Calculated properties

Task: estimate the DFT-r2SCAN result for Zr4Nb3 (P21/m).
Answer: states at the Fermi level 1.34 per eV per atom

Task: estimate the DFT-r2SCAN result for Li14P2O3N6 (P-3).
Answer: electron Frohlich coupling 1.74, electron polaron binding 156 meV, electron polaron mass 0.92 m_e, hole Frohlich coupling 4.29, hole polaron binding 405 meV and mean longitudinal polar phonon 88 meV

Q: What does r2SCAN+rVV10 give for Cs2LiGdI6 (Fm-3m)?
A: The magnetisation is 0.19 T.

Task: estimate the GW (G0W0@PBEsol) result for ordered Mg0.2Hg0.4Zn0.4Se (I-4m2).
Answer: calculated band gap 1.1 eV

Task: estimate the DFT-HSE06 result for h-TiAl2 (under 6 GPa pressure).
Answer: volume 15 Å³ per atom
When TiAl2 (Cmmm) at ambient pressure is measured, the volume is 16.09 Å³/atom (diffraction).

Q: What does DFT-r2SCAN give for CuInF5 (C2/c)?
A: The electron effective mass is 12.00 electron masses.

Task: estimate the DFT-r2SCAN result for Ba2SrWO6 (C2/m).
Answer: shear modulus 38 GPa and Young's modulus 102 GPa

Q: What does r2SCAN+rVV10 give for Sr2CaBi2 (Ibam)?
A: The field gradient Vzz (Sr) is -4.11 ×10²¹ V/m², the field gradient's asymmetry (Sr) is 0.51, the quadrupole coupling size (Sr) is 30.3 MHz, the highest NQR line (Sr) is 4.95 MHz, the field gradient Vzz (Ca) is 1.89 ×10²¹ V/m² and the field gradient's asymmetry (Ca) is 0.82.

Q: What does r2SCAN+rVV10 give for MgHg2Se3 (Imm2)?
A: The hole mass (along a) is 0.29 m_e, the hole mass (along c) is 0.93 m_e and the hole mass (along b) is 2.3 m_e.

Q: What does r2SCAN+rVV10 with HSE06 band edges give for the S self-interstitial (S(i)) in P-phase copper(I) tetrathiomolybdate (growth conditions giving the lowest defect formation energy)?
A: The formation energy with Fermi level at valence band top (charge -1) is 3.43 eV.

Q: What does DFT-r2SCAN give for KIn(CO3)2 (R-3) (for T = 300 K)?
A: The isochoric heat capacity is 2.01 MJ/(m³ K).

Q: What does r2SCAN with spin–orbit coupling give for double perovskite barium yttrium tantalate (Fm-3m)?
A: The valence spin splitting is 0.00 meV, the valence spin splitting coefficient α is 0.00 eV Å, the conduction split off energy is 0.23 eV, the conduction spin splitting is 0.00 meV and the conduction spin splitting coefficient α is 0.00 eV Å.

Q: What does DFT-r2SCAN give for MoZnGa2 (I4/mmm)?
A: The nearest neighbours (Ga–Ga) is 2.64 Å and the nearest neighbours (Mo–Zn) is 2.64 Å.

Q: What does DFT-r2SCAN give for MoIr5 (Cmmm) (under 4 GPa pressure)?
A: The density of states within about 0.2 eV of the Fermi level is 0.671 states/eV per atom.

Task: estimate the r2SCAN+rVV10 shifted to the HSE06 gap result for C6H10FNO4 (P-1).
Answer: refractive index at 589 nm (at 54° from c) 1.53, refractive index at 589 nm (at 37° from c) 1.56 and refractive index at 589 nm (at 19° from a) 1.67

Task: estimate the DFT-r2SCAN result for ordered Mg0.5Zn0.5Al (Pnma).
Answer: plasma frequency 4.65 eV, rms Fermi velocity 6.79 ×10⁵ m/s, resistivity times mean free path 17.0 ×10⁻¹⁶ Ω m², lowest plasma frequency 3.80 eV, highest plasma frequency 5.92 eV and resistivity times mean free path along best axis 11.4 ×10⁻¹⁶ Ω m²